crystal & symmetry & case & theory & remark & result & measured \\
\hline
monoclinic Sc$_{4}$BiSb$_{2}$As & P2/m & - & DFT (r2SCAN) & - & shear modulus 43.0 GPa; Young's modulus 108 GPa; Poisson ratio 0.25; density 5.97 g/cm³; hydrostatic bulk modulus 72.9 GPa; universal anisotropy index 0.73 & - \\
tetragonal FePd$_{8}$ & I4/mmm & - & DFT (r2SCAN) & - & site moments (Fe) 3.60 μB & - \\
monoclinic SiO$_{2}$ & Cc & - & DFT (r2SCAN) & without LO-TO splitting & top optical phonon 1251 cm⁻¹ & SiO2 (rutile (stishovite), P42/mnm): highest zone-centre phonon 967 cm⁻¹ (Raman scattering) \\
monoclinic SrSiN$_{2}$ & P2$_{1}$/c & point defect $\mathrm{La_{Sr}}$, defect formation energy minimized over growth conditions & r2SCAN with HSE06 band edges & further charges may be stable & formation energy with Fermi level at valence band top (charge +1) -2.06 eV; formation energy with Fermi level at valence band top (charge -1) 5.33 eV & - \\